We ran r²SCAN with spin–orbit coupling on OSnSrTe in Pnma and found that its intrinsic S at T = 600 K (DOS scattering model) is 644 uV/K and its intrinsic S at T = 900 K (DOS scattering model) is 474 uV/K.
When Mg4PtBi in C2/c is calculated with r²SCAN, the absorptive part of the interband relative permittivity at 3 eV is 13 and the absorptive part of the interband relative permittivity at 5 eV is 4.2.
We ran HSE on Co3PtS4Se4 in C2/m (cell parameters taken from Co3NiSe4S4) and found that its calculated Eg is 0.0 eV.
We ran HSE on LiLa2RuO6 in C2/m (remark: not the ground state) and found that its maximum spin magnetic moment on a single atom is 1.819 μB. In the lab, LiLa2RuO6 (P21/c) shows an ordered moment of 2.2 μB (powder, for Ru, neutron diffraction).
When Be_Si-H_i in 4H-carborundum is calculated with HSE, the association energy for Fermi energy at the valence band edge (isolated defects minus complex) is 1.77 eV, the association energy for Fermi energy at mid-gap (isolated defects minus complex) is 3.02 eV, the association energy for Fermi energy at the conduction band edge (isolated defects minus complex) is 0.28 eV and the association energy for neutral pair from neutral constituents (isolated defects minus complex) is 4.11 eV.
We ran r²SCAN on pyrochlore yttrium digermanate in Fd-3m (T = 300 K) and found that its median heat-carrier MFP is 60 nm, its median vg (heat carriers) is 4.3 km/s and its median phonon lifetime (heat-carrying modes) is 15 ps.
When VSi2 (vanadium disilicide) in F222 (spin-orbit: if heavy) is calculated with linear response in r²SCAN, the electron-phonon mass enhancement parameter λ is 0.27.
We ran r²SCAN+rVV10 on BiTeY in P4/nmm and found that its centre of gravity of the occupied Te 5s states with respect to the Fermi energy is -10.89 eV, its number of electrons in occupied 5p states per Te atom is 4.6 and its centre of gravity of the occupied Te 5p states with respect to the Fermi energy is -2.52 eV.
We ran r²SCAN on AsCoNdO in P4/nmm and found that its Re(ε) at 633 nm is 2.6 and its imaginary part of the dielectric constant at a wavelength of 633 nm is 9.5.
We ran HSE06 with spin–orbit coupling on n-type conduction in kesterite-type Ag2GeS4Zn and found that its thermoelectric power (TEP) at room temperature with doping of 1e+18 per cubic centimetre is -290 uV/K, its thermoelectric power (TEP) at room temperature with doping of 1e+19 per cubic centimetre is -119 uV/K and its thermoelectric power (TEP) at room temperature with doping of 1e+20 per cubic centimetre is -31 uV/K.
When a random alloy of Mo0.25W0.75O3 in P21/c is calculated with r²SCAN, the ΔH_mix is 2.6 meV per atom, the Ω (regular solution model) is 0.054 eV per shared site, the ρ is 6.51 g/cc and the relative excess volume V^E/V_Vegard is -0.2 %.
When Li2S6Sc2Zr in C2/m is calculated with r²SCAN, the electron DOS mass mde is 1.6 m_0, the NC (300 K) is 4.9e+19 per cm³, the energy offset of the second conduction band from the first is 0.32 eV, the effective hole mass is 0.75 m_0, the m*_DOS,h is 1.9 m_0 and the effective density of states in the valence band at room temperature is 6.8e+19 per cm³.
We ran GGA-PBEsol on the Vac_V[0] defect (site 1 of 2) in N5V2W3 in Cm (supercell of 30 atoms) and found that its density of states within about 0.4 eV of the Fermi energy is 0.345 states/eV per atom.
We ran r²SCAN on CaCrNpO6 in C2/c and found that its convex hull distance ΔE_hull is 81 meV per atom, its cohesive energy of the solid is 5.83 eV atom⁻¹, its ρ is 5.90 g/cc and its DFT+SOC formation energy is -2.866 eV atom⁻¹.
We ran r²SCAN on Cu2RuZr3 in P-3m1 and found that its DOS(EF) is 0.75 per eV per atom.
When Al8AsSb7 in Fmm2 is calculated with RS-DDH, the calculated Eg is 1.6 eV.
When Mn3Fe in Pmmm is calculated with r²SCAN, the EFG Vzz (Fe) is -2.84 ×10²¹ V/m² and the quadrupole asymmetry parameter for iron is 0.24.
We ran mBEEF on Cr3V5 in P4/mmm (ε_[110] = +2%, uniaxial) and found that its average volume per atom is 12 A^3/atom.
When BaSr2Cu3O6 in P4/mmm is calculated with r²SCAN+U, the N_5d(EF) of Ba in states/(eV·Ba atom) is 0.012, the N_4d(EF) of Sr in states/(eV·Sr atom) is 0.069, the N_3d(EF) of Cu in states/(eV·Cu atom) is 0.58 and the N_2p(EF) of O in states/(eV·O atom) is 0.56.
We ran r²SCAN with spin–orbit coupling on electrons in SrAuScSe3 in P21/m (remark: The undoped crystal's own electrons and holes change the coefficient by 10 μV/K or more up to 10¹⁹ per cm³ at 300 K, up to 10²⁰ at 600 K and up to 10²⁰ at 900 K, and the second set's often at heavier doping and lower temperature too. Those values hang on the gap, and on giving electrons and holes the same relaxation time. r2SCAN usually makes a gap too narrow. HSE06 gives these bands a gap of 0.50 eV) and found that its maximum power factor divided by relaxation time at room temperature is 4.0 ×10¹⁰ W/(m K² s), its maximum power factor divided by relaxation time at 600 K is 9.0 ×10¹⁰ W/(m K² s) and its maximum power factor divided by relaxation time at 900 K is 12 ×10¹⁰ W/(m K² s).
When Ge3Y (100) in Cmcm (8.0 Å thick film) is calculated with GGA-PBEsol, the workfunction is 4.3 eV.
We ran r²SCAN on the 197Au Mössbauer spectrum of AuMg23Y6 in Fm-3m and found that its quadrupolar splitting for Au is 0.00 mm/s.
When RuSb2 (010) [Pnnm]/AgAlSe2 (101) [I-42d] is calculated with r²SCAN+rVV10 with HSE06 band edges, the valence band offset Ev(RuSb2) − Ev(AgAlSe2) is 0.734 eV and the conduction band offset Ec(RuSb2) − Ec(AgAlSe2) is -1.06 eV.
When GePd3Sr2 (10-11) in R-3m (Pd-terminated, with Sr beneath and, on the other side, Sr-terminated, with Pd2Ge beneath) is calculated with r²SCAN, the mean specific surface energy is 0.80 J m⁻² and the average isotropic surface stress (positive = tensile) is 2.2 N/m.